Task: estimate the HSE06 hybrid DFT result for Gd2Pd2O5 (No. 84).
Answer: calculated minimum vertical gap between the valence and conduction bands 3.09 eV

Task: estimate the DFT-LDA result for BaMgAsH (No. 129).
Answer: hole effective mass (harmonic mean over directions) 0.360 mₑ

Task: estimate the r²SCAN+SOC result for MgFe2PdO6 (No. 146).
Answer: local orbital moment on Pd for spin quantisation along the c axis -0.003 Bohr magnetons and mL(Pd) with spins along the a direction 0.004 Bohr magnetons

Q: What does r2SCAN meta-GGA give for Co9S8 (Fm-3m) (remark: With all its spins parallel, the crystal lies 0.42 meV per spin above this order in r2SCAN, which is far less than in the model. So its spins don't follow the model, and none of these values can be relied on)?
A: The Curie–Weiss θ is -86 K.

Q: What does r²SCAN+rVV10 with HSE06 band edges give for a film of tetragonal Zr3GeO8(001) on trirutile Bi2MgO6(100)?
A: The Ev(Zr3GeO8) - Ev(Bi2MgO6) is 0.22 eV and the Ec(Zr3GeO8) - Ec(Bi2MgO6) is 4.87 eV.

Task: estimate the r²SCAN+rVV10 with HSE06 band edges result for a Ni(111)/corundum-type In2O3(0001) stack.
Answer: electron barrier height -0.10 eV

Task: estimate the r²SCAN+rVV10 result for Th3BSe2 (No. 12).
Answer: Bader partial charge averaged over Th sites 1.70 e, Bader partial charge averaged over B sites -2.22 e and Bader partial charge averaged over Se sites -1.45 e

Q: What does r2SCAN meta-GGA give for Mn3Ru3GaGe (No. 187)?
A: The E_form is -0.12 eV/atom.

Task: estimate the r2SCAN meta-GGA result for LaCoNiP2 (No. 119).
Answer: electronic density of states at the Fermi level N(EF) 0.42 per eV per atom

Q: What does r2SCAN meta-GGA give for the (100) facet of Ti4Nb3Al (No. 229)?
A: The E_surf is 2.06 J/m2.

Q: What does r²SCAN+U give for CoCrTeO6 (P-31c)?
A: The Drude plasma energy ħΩ_p is 1.08 eV, the square root of the mean-square Fermi velocity is 1.30 ×10⁵ m/s, the bulk resistivity × electron mean free path is 64.3 ×10⁻¹⁶ Ω m², the lowest plasma frequency ωp is 0.75 eV, the maximum Drude plasma frequency is 1.21 eV and the resistivity–mean free path product along the best axis is 59.1 ×10⁻¹⁶ Ω m².

Task: estimate the r2SCAN meta-GGA result for BaPt4Au8 (No. 139).
Answer: real relative permittivity (n² − k²) at 633 nm -3.8 and ε″(633 nm) 15

Task: estimate the DFT-LDA result for BeCd3Te4 (I-42m).
Answer: V/N 29.3 Å^3/atom

Task: estimate the HSE06 hybrid DFT result for NaScSe2 (No. 166).
Answer: E_form -1.79 eV/atom

Task: estimate the r2SCAN meta-GGA result for Sc4AsPS2 (No. 10).
Answer: elastic tensor component C44 80.7 GPa, elastic tensor component C55 79.9 GPa, elastic tensor component C66 68.2 GPa, elastic tensor component C15 -19.9 GPa, elastic tensor component C25 18.2 GPa and elastic tensor component C35 0.1 GPa

Task: estimate the r2SCAN meta-GGA result for BaCr2O4 (Fd-3m).
Answer: V/N 13.3 Å^3/atom
In the lab, BaCr2O4 (Pmmn) shows a volume of 13.37 Å³/atom (diffraction).

Task: estimate the r²SCAN shifted to the HSE06 gap+SOC result for CsBi3S5 (No. 62).
Answer: long-wavelength refractive index 3.21, ion-clamped dielectric constant 10.3, n(589 nm) 4.01, birefringence in the long-wavelength limit 0.168, Δn at 589 nm 0.415 and direct-transition absorption onset at α = 1 × 10⁴ cm⁻¹ 1.67 eV

Task: estimate the HSE06 hybrid DFT result for the point defect S_{B} in Ag2GaBS4 (No. 82) (remark: further charges may be stable).
Answer: E(+/0) - E_VBM 0.50 eV, E_CBM - E(+/0) 2.32 eV, E(0/-) - E_VBM 1.03 eV, E_CBM - E(0/-) 1.79 eV, E(-/3-) - E_VBM 2.06 eV and E_CBM - E(-/3-) 0.76 eV

Q: What does r2SCAN meta-GGA give for Sr4ZnIn3 (No. 123)?
A: The ρ × λ (worst axis) is 24.7 ×10⁻¹⁶ Ω m².

Task: estimate the r2SCAN meta-GGA result for monoclinic Ba2BiTaO6 (under biaxial strain of +3% in the (100) plane, other dimensions fixed) (remark: without LO-TO splitting).
Answer: ω_max(Γ) 727 cm⁻¹

Task: estimate the r²SCAN+SOC result for La6InGa2 (No. 189).
Answer: calculated Eg 0.00 eV

Q: What does r2SCAN meta-GGA give for Au2CoGeS4 (No. 31) (remark: not the ground state)?
A: The E_form is -0.22 eV/atom.

Q: What does r2SCAN meta-GGA give for Mn2Ru(CN)6 (P-31m)?
A: The 1D u_rms(Mn) at 298 K is 0.098 Å, the 1D u_rms(Ru) at 298 K is 0.080 Å, the 1D u_rms(C) at 298 K is 0.099 Å and the 1D u_rms(N) at 298 K is 0.119 Å.

Task: estimate the r²SCAN+U result for Cs2NaTiF6 (No. 12).
Answer: energy above the hull (EAH) 0.0 meV per atom and ρ 4.27 g/cm^3

Task: estimate the r2SCAN meta-GGA result for ZrNiIn (No. 51).
Answer: average Bader volume per Zr atom 15.1 Å3, average Bader volume per Ni atom 16.9 Å3 and average Bader volume per In atom 21.6 Å3

Task: estimate the r2SCAN meta-GGA result for Ni2RuPt (I-4m2).
Answer: Curie–Weiss θ 141 K

Task: estimate the r2SCAN meta-GGA result for LaCoNiAs2 (No. 129).
Answer: 5d-projected electron count per La site in the occupied bands 2.3, 4f-projected electron count per La site in the occupied bands 0.2, centre of gravity of the occupied La 4f states with respect to the Fermi energy -1.83 eV, 3d-projected electron count per Co site in the occupied bands 7.9, centre of gravity of the occupied Co 3d states with respect to the Fermi energy -1.66 eV and 3d-projected electron count per Ni site in the occupied bands 8.8

Q: What does r2SCAN meta-GGA give for K2NHS2O6 (No. 15)?
A: The 3p-projected electron count per S site in the occupied bands is 1.4, the occupied S 3p band center relative to the valence band maximum is -6.62 eV, the 2p-projected electron count per O site in the occupied bands is 4.9 and the occupied O 2p band center relative to the valence band maximum is -2.85 eV.

Q: What does r2SCAN meta-GGA give for Pt2InSe3 (No. 164)?
A: The mean imaginary dielectric constant ε₂ due to interband transitions at wavelengths of 800 to 2500 nm is 31.

Task: estimate the PET-OMAD-S (machine-learned potential) result for PbCd2SeTe2 (Cm).
Answer: lowest Γ-point phonon frequency excluding acoustic modes (imaginary reported as negative) 25.11 cm⁻¹

Q: What does DD-r²SCANH give for C8H5ClN4 (No. 2) (biaxial ε∥ = -0.5%, (001) plane)?
A: The calculated Eg is 5.12 eV.

Task: estimate the r²SCAN+rVV10 with HSE06 band edges result for a film of hexagonal Na3As(10-11) on cubic RbBr(100).
Answer: Ev(Na3As) - Ev(RbBr) 4.11 eV and Ec(Na3As) - Ec(RbBr) -0.530 eV